Simulation summary

| formula | space group | system | measured | method | result |
|---|---|---|---|---|---|
| TlP5 | Pmc21 | - | - | HSE06 with spin–orbit coupling | Seebeck coefficient at zero doping and 900 K with 1/τ(E) ∝ DOS(E) -630 μV/K |
| (110) Cs₂GeBr₆ surface | Fm3̄m, No. 225 | 15.1 Å slab | - | PBEsol+D3 | surface electron affinity 5.10 eV |
| cation-ordered rock-salt lithium orthoniobate | - | - | volume 9.30 Å³/atom (295 K, diffraction) | r2SCAN+rVV10 | volume per atom 9.1 Å3/atom |
| ordered Ge₀.₂₅Si₀.₇₅ | P4̄m2, No. 115 | - | - | DFT-r2SCAN | average atomic basin volume of germanium from Bader analysis 23.2 Å3; average atomic basin volume of silicon from Bader analysis 19.9 Å3 |